Calculated properties

Sr3MoO6 (R-3); r2SCAN; depth of the in-gap state of the self-trapped hole: 2.22 eV; energy gain upon hole self-trapping: 0.88 eV
Na2CaPd2 (Pnma); r2SCAN; B0: 31 GPa
Zr2InN (R-3m); HSE06; atomic volume: 17.3 Å3/atom
Tl4WF6 (P4/mnc); r2SCAN+U; atomic volume: 22.5 Å3/atom
Cs5AuS2Se (P4/mmm); WC (remark: doubtful: it includes the strain energy of another functional's geometry); formation energy from the elements: -0.90 eV per atom
cubic perovskite cesium calcium fluoride; a hybrid's calculation of manganese's light (HSE06 ΔSCF on r2SCAN+U's structure, scaled to measurement); luminescence energy of divalent manganese: 2.301 eV
BaCoF4 (Cc); HSE06; max. abs. magnetic moment per Co atom (within atomic spheres): 2.62 Bohr magnetons [experiment: BaCoF4 (phase not stated): ordered moment 3.4 μB (for Co, 4.7 K, neutron diffraction)]
Sr2PdAu3Sn4 (P-4m2); r2SCAN; interband imaginary permittivity ε″ at 3 eV: 11; interband imaginary permittivity ε″ at 5 eV: 5.7
C14H12BrNO (P-1); r2SCAN+rVV10; B/G ratio: 2.42; longitudinal wave speed cL: 3.42 km/s; transverse speed of sound: 1.76 km/s; average elastic wave velocity vm: 1.97 km/s; θ_Debye: 276 K; lower limit of lattice thermal conductivity: 0.85 W m⁻¹ K⁻¹
CaPd3Sb2 (C2/m); r2SCAN; Fermi-level DOS including spin-orbit effects: 0.41 per eV per atom
BaCu(TeO3)2 (C2/c); r2SCAN+U; atomic volume: 17.9 Å3/atom
K5NpO6 (C2/m); r2SCAN; neptunium electric field gradient (Vzz): -7.12 ×10²¹ V/m²; asymmetry parameter of the electric field gradient at Np: 0.88
a-Se0.67Sb0.33; r2SCAN+rVV10; harmonic heat capacity at 100 K: 0.206 J/g·K; harmonic heat capacity at 150 K: 0.235 J/g·K; harmonic heat capacity at 200 K: 0.248 J/g·K; harmonic heat capacity at 250 K: 0.255 J/g·K; harmonic heat capacity at 300 K: 0.259 J/g·K; harmonic heat capacity at 400 K: 0.263 J/g·K
Ti4CrWAl2Ga2 (P2/m), superlattice with a 2 + 2 repeat; LDA; calculated band gap: 0.00 eV
Sc6RhIn5 (Cmmm); r2SCAN; electron occupation of the 5p subshell per indium atom: 2.5; DOS-weighted average of E − EF over occupied In 5p states: -2.82 eV
K3HoTm2S6 (C2/m); r2SCAN+rVV10; electron occupation of the 3p subshell per potassium atom: 6.0; barycentre of the filled part of the K 3p band referenced to the valence band edge Ev: -12.81 eV; electron occupation of the 5d subshell per holmium atom: 1.8; electron occupation of the 5d subshell per thulium atom: 1.8; electron occupation of the 3p subshell per sulfur atom: 4.9; barycentre of the filled part of the S 3p band referenced to the valence band edge Ev: -1.55 eV